Calculated properties

PBEsol run on In3MgNi2Rh2 (Fmmm) finished: volume = 15.3 Å³/atom
r2SCAN run on PbSiCl6 (Fm-3m) finished: volume = 32.7 Å³/atom
SevenNet-0 (machine-learned potential) run on Ni3Pt3GeSi2 (I-4m2), external pressure of 6 GPa finished: volume = 14.3 Å³/atom
r2SCAN+U+rVV10 run on Tl2FeCl2F2 (C2/m) finished: volume = 21.5 Å³/atom
r2SCAN run on GaSc2YN4 (Cmmm), -0.8% (001) biaxial strain finished: volume = 11.6 Å³/atom
HSE06 run on Pt4YCa3 (I4/mmm), -1.5% uniaxial deformation along [001] finished: volume = 21.1 Å³/atom
r2SCAN run on PtAg5Zn6 (Immm) finished: volume = 15.3 Å³/atom
PET-OMat-S (machine-learned potential) run on ordered Cd0.6Hg0.4S (I-4m2) finished: volume = 26.5 Å³/atom
SevenNet-0 (machine-learned potential) run on Al3NiCoIrZr3 (P-6) finished: volume = 16.6 Å³/atom
r2SCAN+rVV10 run on Mg3ZnSe4 (Pmn21) finished: volume = 25.1 Å³/atom
r2SCAN+D3(BJ)-ATM run on NbYO4 (I41/amd) finished: volume = 14.5 Å³/atom; vs measured: NbYO4 (C2/c): volume = 12.36 Å³/atom (diffraction)
r2SCAN run on ordered Sr3Si0.25Ge0.75O (Pm) finished: volume = 25.9 Å³/atom
r2SCAN run on Cr2Mo6V3 (C2/m) finished: volume = 14.5 Å³/atom
r2SCAN run on Bi2PuO6 (Immm) finished: volume = 13.3 Å³/atom
r2SCAN run on CuLa3O5 (P21/m) finished: volume = 18.0 Å³/atom
r2SCAN run on benitoite-type CaKP3O9 finished: volume = 15.0 Å³/atom; vs measured: volume = 14.88 Å³/atom (293 K, diffraction)
MACE-MPA-0 (machine-learned potential) run on PtCoBa2N (P4/mmm), external pressure of 2 GPa finished: volume = 22.4 Å³/atom
r2SCAN+rVV10 run on C15H14Br2N2O3 (P-1) finished: volume = 10.6 Å³/atom
r2SCAN+rVV10 run on GaI3 (P21/c) finished: volume = 40.2 Å³/atom; vs measured: volume = 41.08 Å³/atom (diffraction)
r2SCAN run on Co15Cr2Sc2 (R-3m) finished: volume = 12.3 Å³/atom
PET-MAD-S 1.6+D3(BJ) (machine-learned potential) run on InAgCl4 (I-4), external pressure of 6 GPa finished: volume = 22.3 Å³/atom
r2SCAN+rVV10 run on SnLi2Te3 (Cmc21) finished: volume = 32.4 Å³/atom
BEEF-vdW run on Pd2Ta3 (I4/mmm) finished: volume = 17.2 Å³/atom
r2SCAN run on Mo3CsS3 (P63/m) finished: volume = 24.3 Å³/atom